Simulation summary

[r2SCAN+rVV10] cobalt monocarbide (P-3m1, #164) (remark: the magnetic order is undecided): maximum local moment m_max = 1.97 Bohr magnetons, magnetisation μ0M = 1.11 T, absolute spin polarisation at the Fermi level = 59 %, min(E_non-FM) − EFM = 0.0 meV per magnetic atom
[r2SCAN+U] Ni4V9O27 (P1) (remark: the magnetic order is undecided): maximum local moment m_max = 1.67 Bohr magnetons, magnetisation μ0M = 0.19 T, min(E_non-FM) − EFM = 0.0 meV per magnetic atom
[r²SCAN] Ni₃Co₃Mo (Imm2, #44): maximum local moment m_max = 2.08 Bohr magnetons, magnetisation μ0M = 1.03 T, absolute spin polarisation at the Fermi level = 45 %, min(E_non-FM) − EFM = 6 meV per magnetic atom
[r2SCAN+U+rVV10] WMnYRbO₆ (P2₁, #4): maximum local moment m_max = 4.02 Bohr magnetons, magnetisation μ0M = 0.00 T, min(E_non-FM) − EFM = -5 meV per magnetic atom
[r2SCAN+U] HfTiF6 (Fm-3m): maximum local moment m_max = 1.41 Bohr magnetons, magnetisation μ0M = 0.00 T, min(E_non-FM) − EFM = -2 meV per magnetic atom
[HSE] RuCuO₄ (Pnc2, #30): maximum local moment m_max = 1.39 Bohr magnetons, magnetisation μ0M = 0.00 T, min(E_non-FM) − EFM = -151 meV per magnetic atom
[r²SCAN] Ni₆Fe₆Mg₂As₇ (P-6, #174): maximum local moment m_max = 2.61 Bohr magnetons, magnetisation μ0M = 0.20 T, absolute spin polarisation at the Fermi level = 9 %, min(E_non-FM) − EFM = -58 meV per magnetic atom
[r²SCAN] Ru₂PdO₄ (Pm, #6): maximum local moment m_max = 0.78 Bohr magnetons, magnetisation μ0M = 0.02 T, absolute spin polarisation at the Fermi level = 11 %
[r²SCAN] Ti3Ru2O11 (P-1): maximum local moment m_max = 1.44 Bohr magnetons, magnetisation μ0M = 0.00 T, min(E_non-FM) − EFM = -83.5 meV per magnetic atom
[r2SCAN+U] VCrBa₂O₆ (P6₃/mmc, #194): maximum local moment m_max = 2.26 Bohr magnetons, magnetisation μ0M = 0.00 T, min(E_non-FM) − EFM = -60 meV per magnetic atom
[r2SCAN+rVV10] Y₂MnBBi (Cmm2, #35) (remark: the magnetic order is undecided): maximum local moment m_max = 3.89 Bohr magnetons, magnetisation μ0M = 0.19 T, absolute spin polarisation at the Fermi level = 6 %, min(E_non-FM) − EFM = -89 meV per magnetic atom
[r2SCAN+U] ZnMnO2 (I-42d): maximum local moment m_max = 4.01 Bohr magnetons, magnetisation μ0M = 0.00 T, min(E_non-FM) − EFM = -100 meV per magnetic atom
[r2SCAN+U+rVV10] Fe2O(SO4)2·8H2O (P-1): maximum local moment m_max = 3.77 Bohr magnetons, magnetisation μ0M = 0.00 T, min(E_non-FM) − EFM = -171 meV per magnetic atom
[r2SCAN+U] CoCaF₆ (P-1, #2) (remark: the magnetic order is undecided): maximum local moment m_max = 0.90 Bohr magnetons, magnetisation μ0M = 0.00 T, min(E_non-FM) − EFM = 0.0 meV per magnetic atom
[r²SCAN] NiY₃BS₇ (P6₃, #173): maximum local moment m_max = 1.33 Bohr magnetons, magnetisation μ0M = 0.00 T, min(E_non-FM) − EFM = -57 meV per magnetic atom
[r2SCAN+U] Mn₁₅ZnO₄F₂₄ (Cm, #8) (remark: the magnetic order is undecided): maximum local moment m_max = 4.22 Bohr magnetons, magnetisation μ0M = 0.11 T, min(E_non-FM) − EFM = -22 meV per magnetic atom
[HSE] Ni₁₁Zn₂O₁₃ (Immm, #71): maximum local moment m_max = 1.69 Bohr magnetons, magnetisation μ0M = 0.00 T, min(E_non-FM) − EFM = -93 meV per magnetic atom
[r²SCAN] Mn₂Pa (Fd-3m, #227): maximum local moment m_max = 2.75 Bohr magnetons, magnetisation μ0M = 0.96 T, absolute spin polarisation at the Fermi level = 41 %
[r²SCAN] Mn₅Ge₃ (P6₃/mcm, #193): maximum local moment m_max = 3.45 Bohr magnetons, magnetisation μ0M = 1.60 T, absolute spin polarisation at the Fermi level = 8 %, min(E_non-FM) − EFM = 14 meV per magnetic atom; vs measured: ordered moment = 2.35 μB (hexagonal Mn5Si3-type (D8_8), powder, for Mn, 50 K, vibrating sample magnetometry), saturation magnetisation = 1.343 T (bulk material)
[r2SCAN+rVV10] Mn₃NaS₆ (P-3m1, #164): maximum local moment m_max = 3.41 Bohr magnetons, magnetisation μ0M = 0.65 T, absolute spin polarisation at the Fermi level = 100 %, min(E_non-FM) − EFM = 6 meV per magnetic atom
[r²SCAN] DyUO4 (I41/amd) (remark: 4f moments left out): maximum local moment m_max = 0.95 Bohr magnetons, magnetisation μ0M = 0.15 T, min(E_non-FM) − EFM = 4 meV per magnetic atom
[r2SCAN+U] Mo₃LaBa₃O₁₂ (P-1, #2): maximum local moment m_max = 1.57 Bohr magnetons, magnetisation μ0M = 0.00 T, min(E_non-FM) − EFM = -35 meV per magnetic atom
[r²SCAN] Sn₃Sr₅ (P6₃/mcm, #193) (remark: the magnetic order is undecided): maximum local moment m_max = 0.15 Bohr magnetons, magnetisation μ0M = 0.01 T, absolute spin polarisation at the Fermi level = 6 %
[r2SCAN+rVV10] Eu₄As₂O (I4/mmm, #139): maximum local moment m_max = 6.81 Bohr magnetons, magnetisation μ0M = 1.86 T, absolute spin polarisation at the Fermi level = 97 %, min(E_non-FM) − EFM = 11 meV per magnetic atom
[r²SCAN] Fe₂Mn₃Ge₃ (P6₃/mcm, #193): maximum local moment m_max = 3.47 Bohr magnetons, magnetisation μ0M = 1.55 T, absolute spin polarisation at the Fermi level = 32 %, min(E_non-FM) − EFM = 33 meV per magnetic atom
[r2SCAN+U] V₃Zn₂Ca₃O₁₂ (I4₁/acd, #142) (remark: the magnetic order is undecided): maximum local moment m_max = 0.74 Bohr magnetons, magnetisation μ0M = 0.05 T, min(E_non-FM) − EFM = 0.0 meV per magnetic atom
[r2SCAN+rVV10] NbIn₃S₆ (P1, #1) (remark: the magnetic order is undecided): maximum local moment m_max = 0.43 Bohr magnetons, magnetisation μ0M = 0.00 T, min(E_non-FM) − EFM = -1 meV per magnetic atom
[r2SCAN0] LuMoO4 (C2/c): maximum local moment m_max = 0.47 Bohr magnetons, magnetisation μ0M = 0.00 T, min(E_non-FM) − EFM = -3 meV per magnetic atom
[r²SCAN] La2Mn3Cu9Sb7 (P-6) (remark: the magnetic order is undecided): maximum local moment m_max = 4.19 Bohr magnetons, magnetisation μ0M = 0.14 T, absolute spin polarisation at the Fermi level = 18 %, min(E_non-FM) − EFM = -74 meV per magnetic atom
[r²SCAN] Ga₄Co₅ (I4/mmm, #139): maximum local moment m_max = 1.77 Bohr magnetons, magnetisation μ0M = 0.31 T, absolute spin polarisation at the Fermi level = 48 %
[HSE] AlMnCu₂Se₄ (I-4, #82) (remark: the magnetic order is undecided): maximum local moment m_max = 4.33 Bohr magnetons, magnetisation μ0M = 0.26 T, min(E_non-FM) − EFM = 79 meV per magnetic atom
[r2SCAN+U] CoBiSrSbO₆ (Pc, #7): maximum local moment m_max = 2.62 Bohr magnetons, magnetisation μ0M = 0.00 T, min(E_non-FM) − EFM = -6 meV per magnetic atom